Experiment gives MgO (Fm-3m) a volume of 9.34 Å³/atom (diffraction). According to PET-MAD-S 1.6 (machine-learned potential), zinc blende magnesia has an atomic volume of 12 Å^3/atom.

According to LDA, Y3Ag5 (P-62m) has an atomic volume of 21 Å^3/atom.

Experiment gives MnFe2O4 (Fd-3m) a volume of 10.96 Å³/atom (diffraction). According to r2SCAN+U, Mn ferrite (MnFe₂O₄) (Imma, orthorhombic) has an atomic volume of 11 Å^3/atom.

At the PBEsol level, Al1 Ga1 N3 Sc1 (P3m1, trigonal) shows an atomic volume of 10 Å^3/atom.

According to LDA, Fe1 Ni1 Te2 (P-3m1, trigonal) (biaxial ε∥ = -3%, (10-10) plane) has an atomic volume of 17 Å^3/atom.

At the r²SCAN level, Co1 Cs2 F6 K1 (Fm-3m, cubic) shows an atomic volume of 17 Å^3/atom.

At the rSCAN level, Sc2AlN3 (P-3m1) shows an atomic volume of 10 Å^3/atom.

Measurements on MoBr3 (Pmmn) find a volume of 28.70 Å³/atom (298 K, diffraction). At the r2SCAN+rVV10 level, molybdenum tribromide (MoBr₃) (Pmmn, orthorhombic) shows an atomic volume of 29 Å^3/atom.

At the PBEsol level, Hf1 Si2 Ti1 (P4/mmm, tetragonal) shows an atomic volume of 17 Å^3/atom.

At the r2SCAN+U level, F6 Mn1 Re1 (R3, rhombohedral) shows an atomic volume of 15 Å^3/atom.

In experiments on NbAs (I41md), the volume is 17.39 Å³/atom (diffraction). According to r2SCAN+rVV10, niobium arsenide (NbAs) (P-6m2, hexagonal) has an atomic volume of 17 Å^3/atom.

At the HSE06 level, Li8 N2 Te1 (I4₁md, tetragonal) shows an atomic volume of 12 Å^3/atom.